Reported measurements

K5NbC8N8 (I-4, Z = 2, diffraction) | measured | cell volume 777.3 Å³
Cu3As (P-3c1, Z = 6, diffraction) | measured | cell volume 323.6 Å³
CsPbBr3 (perovskite, Pm-3m, Z = 1, high-temperature form) | measured | cell volume 202.7 Å³
Rb2O3 (I-43d, Z = 8, diffraction) | measured | cell volume 801.4 Å³
PuNi2 (Cu2Mg type, Fd-3m, Z = 8, Pu-rich limit) | measured | cell volume 364.1 Å³
C5H2S2 (C2221, 72 atoms per cell, 293 K, diffraction) | measured | cell volume 977.1 Å³
SmInAg2 (Fm-3m, Z = 4, diffraction) | measured | cell volume 343.1 Å³
CoFe (wairauite, Pm-3m, Z = 1) | measured | cell volume 23.39 Å³